Computed values

Q: What does HSE06 give for KIF6 (R-3m)?
A: The computed electronic band gap is 5.06 eV.

Q: What does HSE06 give for Hf2CSn MAX phase (P63/mmc) (+4.5% shear strain between [1-100] and [0001])?
A: The computed electronic band gap is 0.00 eV.

Q: What does rev-vdW-DF2 give for ZnGa2GeO6 (P-3m1)?
A: The computed electronic band gap is 0.00 eV.

Q: What does HSE06 give for BaAgZnF7 (P21/c)?
A: The computed electronic band gap is 2.70 eV.

Q: What does r2SCAN give for Cu2ZnGaS4 (I-42m)?
A: The computed electronic band gap is 0.00 eV.

Task: estimate the HSE06 result for KCdSb (P4/nmm).
Answer: computed electronic band gap 0.37 eV

Task: estimate the AM05 result for ordered Mg0.5Zn0.5O (P-4m2) (at 4.5 GPa).
Answer: computed electronic band gap 2.11 eV
In the lab, Mg0.5Zn0.5O (alloy) shows a band gap of 4.5 eV (film, metastable solid solution).

Task: estimate the HSE06 result for CsTeF5 (Pbcm).
Answer: computed electronic band gap 6.92 eV

Task: estimate the HSE06 result for NaIn3P2S2 (P-4m2).
Answer: computed electronic band gap 1.78 eV

Task: estimate the HSE06 result for SrGa2Si2O8 (Pnma).
Answer: computed electronic band gap 5.87 eV

Q: What does LDA give for chalcopyrite AgAlS2 (I-42d)?
A: The computed electronic band gap is 1.82 eV.
Experiment gives it a band gap of 3.13 eV (single crystal, room-temperature gap).

Task: estimate the rVV10 result for Sc2CF2 (R-3m) (+1.5% biaxial strain in the (0001) plane).
Answer: computed electronic band gap 1.04 eV

Task: estimate the PBEsol result for InGaO3 (P61) (-1% uniaxial strain parallel to [0001]).
Answer: computed electronic band gap 2.02 eV
When unstrained InGaO3 (β-Ga2O3 type, C2/m) is measured, the band gap is 3.3 eV (approximate).

Task: estimate the HSE06 result for FeNbO4 (C2/m).
Answer: computed electronic band gap 3.67 eV
Experiment gives FeNbO4 (phase not stated) an optical gap of 2.05 eV (indirect, photoelectrolysis quantum efficiency).

Q: What does HSE06 give for zinc-blende BeSe (F-43m)?
A: The computed electronic band gap is 3.47 eV.
In the lab, it shows a band gap of 4.3 eV (adamantine, 300 K).

Task: estimate the HSE06 result for BiSc5Te4 (Immm).
Answer: computed electronic band gap 0.00 eV

Task: estimate the PBEsol+DMFT result for defect chalcopyrite MnGa2Se4 ([001] axis strained by +1%, remaining dimensions unchanged).
Answer: computed electronic band gap 2.04 eV
Measurements on unstrained MnGa2Se4 (I-4) find a band gap of 2.5 eV (single crystal, 298 K, optical absorption edge).

Task: estimate the r2SCAN+rVV10 result for InAs.
Answer: computed electronic band gap 0.13 eV
Experimentally, it has a band gap of 0.36 eV (sphalerite, at Γ).

Task: estimate the r2SCAN+rVV10 result for the (11-20) facet of SrPtZn (P-6m2) (t_film = 8.6 Å).
Answer: computed electronic band gap 0.00 eV

Task: estimate the mBEEF result for the (100) facet of Mg2LaInSi (I4mm) (t_film = 8.8 Å).
Answer: computed electronic band gap 0.00 eV

Q: What does HSE06 give for BaZnZr2N4 (Cmcm)?
A: The computed electronic band gap is 1.49 eV.

Q: What does HSE06 give for Ba2BiTaO6 (C2/m) (-3% biaxial strain in the (010) plane)?
A: The computed electronic band gap is 3.39 eV.
In experiments on Ba2BiTaO6 (R-3), the band gap is 3.2 eV (film, 40 nm, optical absorption).

Task: estimate the HSE06 result for ZrSn2Br8 (C2/m).
Answer: computed electronic band gap 2.85 eV

Q: What does r2SCAN give for Mn2Ni3As (R-3m)?
A: The computed electronic band gap is 0.00 eV.

Task: estimate the r2SCAN result for Co3Sn4 (C2/m).
Answer: computed electronic band gap 0.00 eV

Task: estimate the r2SCAN result for Ca2MgAg4Ga3 (P-4m2).
Answer: computed electronic band gap 0.00 eV

Q: What does HSE06 give for Na2ClF (P4/nmm)?
A: The computed electronic band gap is 6.47 eV.

Task: estimate the HSE06 result for CuZrTiO5 (P212121).
Answer: computed electronic band gap 3.75 eV

Task: estimate the r2SCAN result for Ca3Bi2 (P-3m1) (remark: doubtful: it relaxed to a cell whose proportions differ from the given one's by over 8%).
Answer: computed electronic band gap 1.19 eV

Q: What does GW (G₀W₀@r2SCAN) give for AgInOS (P21/c) (on the lattice of AgGaOS)?
A: The computed electronic band gap is 1.46 eV.

Q: What does HSE06 give for Rb3CeSm3Se8 (R-3m) (remark: 4f levels left out)?
A: The computed electronic band gap is 1.99 eV.

Task: estimate the r2SCAN+rVV10 result for C2H11N9O8 (Cc).
Answer: computed electronic band gap 3.39 eV